## LaSb (P4/mmm, no. 123)
r2SCAN+rVV10 results
bulk modulus: 63 GPa
experiment: LaSb (Fm-3m): bulk modulus 71.5 GPa (powder, high-pressure X-ray diffraction)

## La2Cu2O5 (P42/m, no. 84)
r2SCAN results
bulk modulus: 140 GPa

## La6Pt2N (P21/c, no. 14)
r2SCAN results
bulk modulus: 51 GPa

## Y3Sn5Bi2 (Cmmm, no. 65)
r2SCAN+rVV10 results
bulk modulus: 63 GPa

## Mg2PbN (P63/mmc, no. 194)
r2SCAN results
bulk modulus: 69 GPa

## Mg2NiSn (P63/mmc, no. 194)
r2SCAN results
bulk modulus: 77 GPa

## Nb2Sn3C (P-3m1)
r2SCAN+rVV10 results
bulk modulus: 94 GPa

## Sc3GeS2 (P-3m1, no. 164)
r2SCAN results
bulk modulus: 90 GPa

## Pt4GaSi (P4/mmm, no. 123)
HSE06 results
bulk modulus: 212 GPa

## MnPtAu2 (P4/mmm)
PBEsol results
remark: not the ground state
bulk modulus: 189 GPa

## In2SbTe (R-3m, no. 166)
r2SCAN results
bulk modulus: 52 GPa

## Ba9Sr4Ca2 (P-3m1, no. 164)
r2SCAN results
bulk modulus: 10 GPa

## Li6Mg (R-3, no. 148)
r2SCAN results
bulk modulus: 16 GPa

## Zr3GeN (Cmcm, no. 63)
HSE06 results
bulk modulus: 171 GPa

## Mg4La2PtCd (Amm2)
HSE06 results
bulk modulus: 50 GPa

## Na2SbB3O8 (P21/c)
r2SCAN results
bulk modulus: 50 GPa